DFT-r2SCAN gives CoNiAs₆ (space group C2/m, no. 12) a theoretical band gap of 0.00 eV.
DFT-HSE06 gives CrF₃ (space group R3̄, no. 148) a theoretical band gap of 5.41 eV.
PBEsol+DMFT gives a nanosheet of V₂S (space group P4/nmm, no. 129) (2-layer) a theoretical band gap of 0.00 eV.
PBEsol+DMFT gives NiAu (space group P4/nmm, no. 129) (at 6 GPa) a theoretical band gap of 0.00 eV.
PBEsol0 predicts that GeSi₇ (space group P4̄m2, no. 115) has a theoretical band gap of 1.73 eV.
DD-RSH-CAM with spin-orbit coupling gives Ag2InAlSe4 (space group I-4) a theoretical band gap of 2.02 eV.
DFT-HSE06 predicts that NaNi₂H₃S₂O₁₀ (space group C2/m, no. 12) has a theoretical band gap of 5.10 eV.
GW (G0W0 from r²SCAN) gives MnAl₂Te₄ (space group I4̄2m, no. 121) a theoretical band gap of 2.42 eV.
DFT-HSE06 gives a randomly mixed alloy of CdₓMg₁₋ₓSe (x = 0.257) (space group F4̄3m, no. 216) a theoretical band gap of 2.98 eV.
r²SCAN+rVV10 gives Ta₄MoC₄ (space group I4/m, no. 87) a theoretical band gap of 0.00 eV.
DFT-HSE06 gives SnSi₅ (space group I4̄m2, no. 119) a theoretical band gap of 0.86 eV.
DFT-HSE06 predicts that Mo₂ZrCN₂ (space group I4/mmm, no. 139) has a theoretical band gap of 0.00 eV.
PBEsol+DMFT predicts that YReNi₄ (space group F4̄3m, no. 216) has a theoretical band gap of 0.00 eV.
DFT-r2SCAN gives MgPtZn (space group P6̄m2, no. 187) a theoretical band gap of 0.00 eV.
DFT-HSE06 gives Li4FeWTe2O12 (space group P1) a theoretical band gap of 0.99 eV.
DFT-HSE06 gives Ca₃Mn₂CmO₈ (space group P4mm, no. 99) a theoretical band gap of 0.00 eV.
DFT-HSE06 gives Ta₂RhIrGe₂ (space group Pm, no. 6) a theoretical band gap of 1.62 eV.
DFT-HSE06 gives La₂Fe₂Te₅ (space group Cmc2₁, no. 36) a theoretical band gap of 0.59 eV.
PBEsol+DMFT gives HfZrVS₆ (space group R3, no. 146) (keeping the HfZrVSe₆ lattice) a theoretical band gap of 0.00 eV.
r²SCAN+U predicts that CrHfTiO6 (space group P42nm) has a theoretical band gap of 0.46 eV.
r²SCAN+rVV10 gives Ba6AsSe2Cl3 (space group C2/m) a theoretical band gap of 0.00 eV.
AM05 predicts that ZnCd₃O₄ (space group Pmmm, no. 47) has a theoretical band gap of 0.00 eV. Experiment gives ZnCd3O4 (alloy, Fm-3m) an optical gap of 2.8 eV.
r²SCANh gives PbGe₂SSe₂ (space group Imm2, no. 44) (at 4 GPa) a theoretical band gap of 0.39 eV.
DFT-HSE06 gives ScHS (space group P6̄m2, no. 187) a theoretical band gap of 1.70 eV.